{"compound": "Br6InMgRb", "space_group": "P-31c", "method": "HSE06", "computed least direct gap [eV]": 4.11, "computed band gap with spin-orbit coupling [eV]": 3.95, "computed least direct gap with spin-orbit coupling [eV]": 3.95}
{"compound": "Eu3In2P4", "space_group": "Pnnm", "system": "at the r2SCAN+rVV10 geometry", "method": "HISS", "computed least direct gap [eV]": 0.59, "experiment": "band gap = 0.5 eV (approximate, from ln rho = Eg/2kT fit over 130-300 K, resistivity vs temperature)"}
{"compound": "NbAsO4", "space_group": "P21", "method": "HSE06", "computed least direct gap [eV]": 4.10, "computed band gap with spin-orbit coupling [eV]": 3.98}
{"compound": "As4CdZn", "space_group": "P21/c", "method": "HSE06", "computed least direct gap [eV]": 1.00}
{"compound": "Cl6ErFr2K", "space_group": "Fm-3m", "method": "r2SCAN+rVV10", "remark": "4f levels left out", "computed least direct gap [eV]": 5.72, "computed band gap with spin-orbit coupling [eV]": 5.69, "computed least direct gap with spin-orbit coupling [eV]": 5.69}
{"compound": "CrVO4-type indium phosphate", "system": "ISPIN = 1", "method": "HSE06", "computed least direct gap [eV]": 4.76, "density [g/cm³]": 4.73, "experiment": "InPO4 (Cmcm): density = 4.9 g/cm³"}
{"compound": "Y2O2(CN2)", "space_group": "P63/mmc", "method": "HSE06", "computed least direct gap [eV]": 5.19, "computed band gap with spin-orbit coupling [eV]": 5.18}
{"compound": "BeGeN2", "space_group": "Pna21", "method": "HSE06", "computed least direct gap [eV]": 5.03, "experiment": "BeGeN2 (Pmc21): band gap = 4.9 eV (powder, diffuse reflectance)"}
{"compound": "GdKSiTe4", "space_group": "P21", "method": "HSE06", "computed least direct gap [eV]": 1.82, "computed band gap with spin-orbit coupling [eV]": 1.58}
{"compound": "Li2ZrN2", "space_group": "P-3m1", "method": "HSE06", "computed least direct gap [eV]": 3.54, "computed band gap with spin-orbit coupling [eV]": 2.75}
{"compound": "Ag2HgSeSiTe3", "space_group": "Cm", "method": "r2SCAN+rVV10", "computed least direct gap [eV]": 0.51}
{"compound": "O7S2Si4", "space_group": "C2", "method": "HSE06", "computed least direct gap [eV]": 3.31}
{"compound": "K3LiNiO4", "space_group": "C2/c", "method": "HSE06", "computed least direct gap [eV]": 1.48}
{"compound": "Cs2LiPd3RhTe6", "space_group": "R-3m", "method": "r2SCAN+rVV10", "computed least direct gap [eV]": 0.95}
{"compound": "A-type lanthanum oxide", "method": "HSE06", "computed least direct gap [eV]": 5.42, "experiment": "La2O3 (C-form, Ia-3): optical gap = 5.6 eV (film, onset of strong absorption, UV absorption edge)"}
{"compound": "Ag3SbF12", "space_group": "P-1", "method": "r2SCAN", "computed least direct gap [eV]": 0.40, "computed band gap with spin-orbit coupling [eV]": 0.21}